DFT results

Task: estimate the r²SCAN result for Y3Au4Zn2 in #44.
Answer: shear modulus 21 GPa and E 57 GPa

Task: estimate the r²SCAN+rVV10 result for C2H6CdO6 in P21/c.
Answer: minimum H–O interatomic distance 0.98 Å, minimum H–C interatomic distance 1.10 Å, minimum C–O interatomic distance 1.26 Å and minimum Cd–O interatomic distance 2.26 Å

Q: What does GGA-PBEsol give for Ta3NbMn2Ru6 in I4mm?
A: The net spin moment is 0.73 μB per atom.

Task: estimate the r²SCAN + spin-orbit coupling result for Ta3MnAl2C in #227.
Answer: mL(Ta) with spins along the a direction -0.007 μ_B and mL(Mn) with spins along the a direction 0.067 μ_B

Task: estimate the HSE06 result for TlCuPaS3 in #63.
Answer: calculated lowest direct bandgap 2.26 eV

Q: What does r²SCAN give for Na2TlPSe4 in #121 (remark: doubtful)?
A: The harmonic average of the effective mass of holes over crystal directions is 1.625 mₑ.

Q: What does GGA-PBEsol give for neutral O_i in double perovskite Ca2MnWO6 (simulation box of 40 atoms) (remark: not the ground state)?
A: The net spin magnetization integrated over the cell is 18 μ_B and the maximum atom-resolved spin moment is 4.074 μ_B.

Task: estimate the BLYP result for MoF3 in R-3c (remark: not the ground state).
Answer: lowest optical-branch frequency at the BZ center (negative for an imaginary mode) 136.4 cm⁻¹

Task: estimate the r²SCAN result for Mg4AgAl in #97.
Answer: ε1 at 633 nm -26 and ε″(633 nm) 17

Task: estimate the r²SCAN result for Nb2FeC in #166.
Answer: net spin moment 0.56 μB per atom

Task: estimate the r²SCAN (on a learned potential's structures, which DFT didn't relax again where its forces were small, with any size correction from that potential's own relaxations) result for tetragonal Pb3O4 (ion: O, by: vacancy, directions: 1).
Answer: V_O hopping barrier E_mig for the easiest percolating pathway 0.49 eV

Task: estimate the r²SCAN+U result for AlCrSbO6 in #102.
Answer: maximum phonon frequency 815 cm⁻¹, mean phonon frequency 439 cm⁻¹, Debye temperature from the first moment of the phonon density of states 841 K, largest phonon band gap 0 cm⁻¹, zero-point vibrational energy (ZPVE) 81.6 meV/atom and constant-volume specific heat (Cv, 298 K) 0.522 J/g·K

Task: estimate the RS-DDH result for spinel ZnGa2O4 (uniaxial strain ε = -0.8% along [001]).
Answer: calculated lowest direct band-gap energy E_dir 5.161 eV

Task: estimate the r²SCAN result for ZnHf4N3 in #194.
Answer: plasma frequency ωp 3.29 eV, root-mean-square Fermi velocity 4.02 ×10⁵ m/s, λ × ρ0 19.2 ×10⁻¹⁶ Ω m², minimum unscreened plasma frequency 3.10 eV, maximum Drude plasma frequency 3.39 eV and electrical resistivity times electron mean free path (ρ·λ) for transport along the best axis 18.0 ×10⁻¹⁶ Ω m²

Q: What does r²SCAN+D3(BJ) give for PuOI in #129?
A: The cell volume per atom is 24.4 Å3/atom.
As measured, it has a volume of 24.97 Å³/atom (diffraction).

Task: estimate the LDA result for P_N in Zr6CN in #163 (1-in-4 replacement).
Answer: electronic density of states near the Fermi level (within about 0.4 eV) 0.920 states/eV per atom

Q: What does r²SCAN give for MgPd5Zn6 in #71?
A: The E_f is -0.52 eV per atom.

Task: estimate the r²SCAN and r²SCAN+rVV10 result for Sr2CaTe3 in #71.
Answer: static dielectric constant 10.8

Q: What does HSE06 + spin-orbit coupling give for holes in Y11Nb3O24 in #1 (remark: The holes are so heavy that they may hop rather than move in bands, which the calculation assumes)?
A: The S at carrier concentration 1e+18 cm⁻³ and T = 600 K is 777 μV K⁻¹, the S at carrier concentration 1e+19 cm⁻³ and T = 600 K is 578 μV K⁻¹, the S at carrier concentration 1e+20 cm⁻³ and T = 600 K is 380 μV K⁻¹ and the S at carrier concentration 1e+21 cm⁻³ and T = 600 K is 178 μV K⁻¹.

Task: estimate the r²SCAN+rVV10 result for C3H5N4NaO6 in P21/c.
Answer: E_f -0.48 eV per atom

Q: What does r²SCAN with spin-orbit coupling, self-consistent give for Ba8Mn3Os4WO24 in R-3m?
A: The self-consistent r2SCAN magnetocrystalline anisotropy constant K is 3.16 MJ/m³ and the E_MCA per magnetic atom (self-consistent r2SCAN+SOC) is 1.529 meV.

Q: What does r²SCAN+rVV10 give for Sr3GdSb3 in #9?
A: The effective mass of electrons is 1.30 mₑ.

Q: What does GGA-PBEsol give for BaCa2Br6 in #162?
A: The lowest optical-branch frequency at the BZ center (negative for an imaginary mode) is 19.59 cm⁻¹, the mean clamped-ion dielectric constant is 3.162, the orientationally averaged refractive index in the long-wavelength limit is 1.778 and the extraordinary minus ordinary refractive index is -0.020.

Task: estimate the BLYP+U result for BeZn2Se3 in #44.
Answer: cell volume per atom 22.5 Å3/atom

Q: What does r²SCAN give for tetragonal PtS?
A: The cell length a is 3.496 Å, the cell parameter along the c axis is 6.111 Å, the ρ is 10.10 g cm⁻³, the average distance from each atom to its closest neighbor is 2.322 Å, the d_min(Pt–first shell) is 2.322 Å and the longest Pt bond length in the first coordination shell is 2.322 Å.
Measurements on it find a = 3.47, c = 6.1 Å (cooperite) and a density of 10.04 g/cm³ (298 K).

Q: What does r²SCAN+U give for MnSiF6 in #148 (for T = 300 K)?
A: The third- to second-order force ratio F3/F2 in percent at classical thermal displacements is 15, the percent 4-phonon contribution to τ⁻¹ of heat-carrying phonons is 24 and the tunnelling contribution as a percentage of thermal conductivity is 8.

Q: What does r²SCAN give for ZrTa8Nb2 in #12?
A: The shear modulus is 48.4 GPa, the E is 133 GPa, the negative ratio of transverse to axial strain is 0.38, the ρ is 14.1 g cm⁻³, the hydrostatic bulk modulus is 178 GPa and the universal anisotropic index is 0.01.

Task: estimate the r²SCAN result for Mn7C in Cmmm.
Answer: cell volume per atom 13.4 Å3/atom

Q: What does HSE06 + spin-orbit coupling give for In0.25Al0.1875Ga0.5625P/Al0.6875Ga0.3125As on GaAs(001)?
A: The CBM of Al0.6875Ga0.3125As relative to In0.25Al0.1875Ga0.5625P is 0.087 eV, the VBM of In0.25Al0.1875Ga0.5625P relative to Al0.6875Ga0.3125As is -0.121 eV, the calculated band gap of In0.25Al0.1875Ga0.5625P is 1.988 eV and the calculated band gap of Al0.6875Ga0.3125As is 1.954 eV.

Task: estimate the r²SCAN with HSE06 band edges result for Ga on C's site in C in Fd-3m (remark: further charges may be stable).
Answer: (0/-) acceptor level above the valence band 1.32 eV and (0/-) acceptor level below the conduction band 3.99 eV

Task: estimate the r²SCAN+rVV10 result for 1L PtTe2 contacted by HfN (100) (remark: the sheet didn't stay whole).
Answer: unrelaxed interfacial cleavage energy 1.563 J m-2, interfacial spacing 2.904 Å, work function Φ of the contact 2.309 eV and change in E_vac after adding the 2D layer 2.203 eV

Q: What does HSE06 with spin-orbit coupling give for LiAuSe in #129?
A: The HSE06+SOC band gap is 0.47 eV and the signed inversion gap at the HSE06 level (positive if normal, negative if inverted) is 0.47 eV.